DFT results

Compound & Symmetry & Case & Functional & Remark & Result & lab value \\
\hline
α-GaPO$_4$ & P3$_1$21 & substitutional Cl on the O site, site 6c at 0.13 0.73 0.8 & r2SCAN with HSE06 band edges & - & zero-phonon line energy E$_{ZPL}$ for capture of a hole by the defect with charge -1 4.47 eV; lattice relaxation energy for hole capture by the -1 charge state 2.64 eV; mean phonon energy ħω for hole capture at q = -1 39 meV; classical hole capture barrier from the configuration coordinate diagram (initial charge -1) 0.32 eV; emission peak energy for radiative hole capture in charge state -1 1.83 eV; emission linewidth at 300 K for hole capture by the -1 charge state 0.94 eV & - \\
ScTaO$_4$ (scandium tantalum oxide) & Pnc2 & negative charge carriers (e⁻) & HSE06 with spin–orbit coupling & - & maximum power factor divided by relaxation time at 300 K with a Seebeck coefficient magnitude of at least 100 μV/K 6.9 ×10¹⁰ W/(m K² s) & - \\
Er$_7$Ir$_2$Se$_2$ (erbium iridium selenide) & Imm2 & - & DFT (r2SCAN) & - & atomic volume 24 Å^3/atom & - \\
Ca$_{11}$Al$_{14}$O$_{32}$ (calcium aluminum oxide) & C2 & substitutional N on the O site, site 4c at 0.15 0.55 0.44, in the growth that favours it most & r2SCAN with HSE06 band edges & - & E$_{form}$ at the VBM (q = +1) 1.75 eV; E$_{form}$ at the VBM (q = 0) 2.52 eV; E$_{form}$ at the VBM (q = -1) 4.97 eV & - \\
LiBeAs (lithium beryllium arsenide) & P6$_3$mc & - & BEEF-vdW & - & atomic volume 14 Å^3/atom & LiBeAs (P4/nmm): volume = 14.57 Å³/atom (diffraction) \\
SrEuAu$_2$Sb$_2$ (strontium europium gold antimonide) & P-3m1 & - & r2SCAN+rVV10 & - & principal EFG component V$_{zz}$ at the Sb site -23.4 ×10²¹ V/m²; asymmetry parameter of the electric field gradient at Sb 0.00; magnitude of C$_Q$(Sb) 308 MHz; highest pure quadrupole resonance frequency of antimony 92.3 MHz & - \\
intermetallic BaAuZnIn & R3m & - & HSE12s & - & atomic volume 29 Å^3/atom & - \\
Ta$_{12}$Os$_8$C$_{11}$ (tantalum osmium carbide) & P-3 & - & DFT (r2SCAN) & - & crystallographic density D$_x$ 16.86 g/cc; energy relative to competing phases 28 meV per atom; cohesive energy E$_c$ 8.37 eV/atom; DOS(E$_F$) 0.35 per eV per atom & - \\
B1 F1 Mg2 O3 & Pnma & substitutional N on the O site, site 4c at 0.24 0.25 0.0 & r2SCAN with HSE06 band edges & - & acceptor level (0/-) above E$_v$ 2.98 eV; acceptor level (0/-) below E$_c$ 3.56 eV & - \\
intermetallic Sc$_5$Rh$_2$In$_4$ & Pbam & - & DFT (r2SCAN) & - & 3d orbital population per Sc atom (occupied states) 1.8; band center ε_3d − E$_F$ of occupied Sc states -1.86 eV; 4d orbital population per Rh atom (occupied states) 8.4; band center ε_4d − E$_F$ of occupied Rh states -2.63 eV; 5s orbital population per In atom (occupied states) 1.2; band center ε_5s − E$_F$ of occupied In states -5.91 eV & - \\
O5 P1 Sb1 & C2/c & at 600 K & DFT (r2SCAN) & - & size of cubic forces relative to harmonic forces in per cent for classical thermal motion 18; Γ$_{4ph}$ as a percentage of Γ$_{total}$ for heat-carrying phonons 36; tunnelling contribution as a percentage of thermal conductivity 15 & - \\
O9 P2 Te2 & Cc & hole transport & HSE06 with spin–orbit coupling & - & peak thermoelectric power factor per relaxation time at 300 K 8.8 ×10¹⁰ W/(m K² s); peak thermoelectric power factor per relaxation time at 600 K 11 ×10¹⁰ W/(m K² s); peak thermoelectric power factor per relaxation time at 900 K 11 ×10¹⁰ W/(m K² s) & - \\
Ge1 O5 Ru1 Sr1 & C2/c & at 600 K & DFT (r2SCAN) & - & lattice thermal conductivity (κ$_l$) along [100] 3.1 W/(m·K); b-axis lattice thermal conductivity 2.5 W/(m·K); lattice part of the thermal conductivity along c 2.6 W/(m·K) & - \\
intermetallic Ti$_6$RuRh & I4/mmm & on the lattice of Zr6RuRh & DFT-PBEsol & - & bulk modulus B$_0$ 46 GPa & - \\
TiAl (101)/Ti-ended CaTiO$_3$ (010) stack & - & - & r2SCAN+rVV10 & this method failed a lab check: a work of adhesion's change between two substrates & work of separation (WoS) 1.98 J m⁻²; W$_{adh}$ (upper limit 2 × metal surface energy) 1.98 J m⁻²; wetting angle 92 degrees & - \\
Mg1 N5 Sr1 Y1 Zr2 & R3m & (10-17) surface plane & DFT (r2SCAN) & may be polar & γ$_{surf}$ 1.4 J m⁻² & - \\
La2AlSi3 & Imm2 & - & DFT (r2SCAN) & - & unscreened Drude plasma frequency ħω_p 3.92 eV; smallest eigenvalue of the unscreened plasma frequency tensor 3.46 eV; lowest bulk plasmon energy 14.08 eV; LSPR quality factor −ε′/ε″ (λ = 633 nm) 0.07; solar absorptance α$_s$ (opaque) 43 %; T$_{vis}$ of a 10 nm film 30 % & - \\
intermetallic Ni$_6$RhZn$_2$ & C2/m & - & r2SCAN with spin–orbit coupling & - & μ₀M_spin 0.41 T & - \\
Al2 Ga5 P3 Sb4 & R3m & at 1.5 GPa & hybrid DFT (HSE06) & - & calculated bandgap energy 0.2 eV & - \\
NH4Fe(SO4)2 & R3 & - & r2SCAN+U+rVV10 shifted to the HSE06 gap & - & zero-frequency electronic refractive index 1.72; high-frequency dielectric constant 2.96; refractive index at 589 nm 1.76; Δn(λ → ∞) 0.002; birefringence value (Δn) at λ = 589 nm 0.004; Abbe number 21 & - \\
intermetallic TaNb$_3$Ni$_2$ & Amm2 & -2.4% biaxial strain in the (100) plane & BEEF-vdW & - & DOS near E$_F$ (about ±0.2 eV) 0.863 states/eV per atom; total energy per atom referenced to zero strain 7.748 meV per atom; average in-plane stress (tensile positive) -2.758 GPa & - \\
B1 Mn1 Na1 O3 & C2/c & - & r2SCAN+U & - & magnitude of C$_Q$(Mn) 17.7 MHz; highest pure quadrupole resonance frequency of manganese 4.84 MHz; principal EFG component V$_{zz}$ at the B site 2.66 ×10²¹ V/m²; asymmetry parameter of the electric field gradient at B 0.03; magnitude of C$_Q$(B) 2.61 MHz; highest pure quadrupole resonance frequency of boron 1.30 MHz & - \\
15R-ZnS & R3m & +1.6% biaxial strain in the (0001) plane & DFT (r2SCAN) & - & atomic volume 20 Å^3/atom & unstrained ZnS (15-layer polytype, R3m): volume = 19.85 Å³/atom (diffraction) \\
CuMo$_6$Te$_6$ (copper molybdenum telluride) & C2 & - & r2SCAN+rVV10 & - & plasma frequency 1.41 eV; rms band velocity at the Fermi level 2.42 ×10⁵ m/s; resistivity–mean free path product (ρλ) 67.8 ×10⁻¹⁶ Ω m²; min. plasma freq. 1.08 eV; plasma frequency along the direction where it is highest 1.75 eV; ρ × λ (best axis) 53.2 ×10⁻¹⁶ Ω m² & - \\